Calculated properties

Calculations on GaRh4Ca2As3 (space group P-4m2) with r²SCAN yield a Vzz(Ca) of 0.86 ×10²¹ V/m², an electric field gradient asymmetry η at the calcium nucleus of 0.79, a Ca quadrupolar coupling magnitude of 0.844 MHz, a highest NQR transition frequency for Ca of 0.169 MHz, a Vzz(Ga) of -5.22 ×10²¹ V/m² and an electric field gradient asymmetry η at the gallium nucleus of 0.00.
With HSE, we obtain for the (101) surface of Hg3CdS4 (space group I-42m) (ending in half a plane of Hg over S, Hg, S and Cd, from the bulk band edges) a surface ionisation energy of 6.61 eV.
Calculations on Ga20Mo4Te (space group I4/m) with r²SCAN yield a N(EF) with SOC of 0.30 per eV per atom.
Calculations on NiAs-type SnPt with revPBE yield a V/N of 21.2 Å³/atom. Measurements on it find a volume of 19.81 Å³/atom (diffraction).
With r²SCAN, we obtain for SmEr3S6 (space group P21/m) (at 600 K) a third-order force as a percentage of the second-order force for classical thermal displacements of 24, a 4ph percentage of the scattering rate of heat-carrying modes of 8 and a coherences' conductivity κC as a percentage of total lattice thermal conductivity of 15.
Calculations on KTaTeO6 (space group P-31c) with r²SCAN yield an electron DOS effective mass of 2.3 m_0, an effective density of states for electrons at T = 300 K of 8.8e+19 cm⁻³, an energy offset of the second conduction band from the first of 0.00 eV, an effective mass of a hole (m*h) of 8.2 m_0, a valence-band density-of-states effective mass of 11 m_0 and a hole effective density of states (Nv) at 300 K of 9.6e+20 cm⁻³.
Calculations on W substituting for Cd (W_{Cd}) in SnCdCu2Te4 (space group I-42m) (substitution level 1/4) with r²SCAN yield a lattice constant a of 6.261 Å, a unit-cell parameter c of 12.31 Å, a mean dopant–neighbour distance over the 4 closest atoms of 2.604 Å and a lattice volume change on a per-atom basis of -0.321 %.
Calculations on Au2TlKI4 (space group I222) ((010)-plane biaxial strain: -3.6%, cell clamped out of plane) with HSE (remark: doubtful) yield an effective mass of electrons of 0.92 m_0.